Calculated properties

With r2SCAN, we obtain for TaFe₄In (F-43m) a NN Fe–Fe separation of 2.44 Å, a distance between the nearest iron and indium atoms of 2.87 Å and a distance between the nearest tantalum and iron atoms of 2.87 Å.

With HSE06, we obtain for a Si-for-Al substitution in ordered Ga₀.₅Al₀.₅F₃ (R-3) (remark: further charges may be stable) a charge-state transition level (0/+) referenced to the VBM of 8.32 eV and a charge-state transition level (0/+) under the CBM of 0.60 eV.

With r²SCAN+rVV10, we obtain for KSmGeSe₄ (P2₁) a ΔEf of -1.33 eV atom⁻¹.

Calculations on Ho8CoGa3 (P63mc) with r2SCAN yield a cobalt electric field gradient (Vzz) of 1.80 ×10²¹ V/m², a (Vxx − Vyy)/Vzz at the Co site of 0.00, an absolute value of the nuclear quadrupole coupling constant of cobalt of 18.3 MHz, a highest-frequency Co NQR line of 3.93 MHz, a gallium electric field gradient (Vzz) of 3.46 ×10²¹ V/m² and a (Vxx − Vyy)/Vzz at the Ga site of 0.67.

Calculations on ZnSn₂O₅ (Cmcm) with SevenNet-l3i5 (machine-learned potential) yield a mean atomic volume of 13.7 Å³ per atom.

With r2SCAN, we obtain for SrMgIn₃ (I-4m2) a theoretical energy gap of 0.00 eV.

With r²SCAN+U, we obtain for ZnNiFe₄O₈ (R3m) a mean Bader basin volume V_Bader of Zn of 10.5 Å^3, a mean Bader basin volume V_Bader of Ni of 8.5 Å^3, a mean Bader basin volume V_Bader of Fe of 8.0 Å^3 and a mean Bader basin volume V_Bader of O of 12.2 Å^3.

With r²SCAN+rVV10, we obtain for TaNbCSe₂ (P3m1) a distance between the nearest tantalum and carbon atoms of 2.22 Å, a distance between the nearest niobium and carbon atoms of 2.26 Å, a distance between the nearest tantalum and selenium atoms of 2.61 Å and a distance between the nearest niobium and selenium atoms of 2.62 Å.

Calculations on NaCl-type cerium monosulfide with revPBE+D3 yield a spin moment per Ce atom of 0.00 μB. Experimentally, CeS (Fm-3m) has an ordered moment of 0.57 μB (for Ce).

With HSE06+D3, we obtain for Al₂CS (P-3m1) (temperature: 300) a c-axis lattice thermal conductivity at 300 K from the Boltzmann transport equation with HSE06 of 6.10 W/mK.

Calculations on CaO₂ (calcium peroxide) (C2/c) with r2SCAN yield a slope of Eg versus pressure of 18.9 meV/GPa, a theoretical slope of Eg versus the natural logarithm of volume of -1.95 eV, a theoretical derivative of the smallest direct gap with respect to ln V of -1.64 eV and a B of 103 GPa.

Calculations on BaMgSi (Pnma) with HSE06 + SOC yield an undoped Seebeck coefficient at 600 K in the density-of-states scattering model of -157 μV/K and an undoped Seebeck coefficient at 900 K in the density-of-states scattering model of -110 μV/K.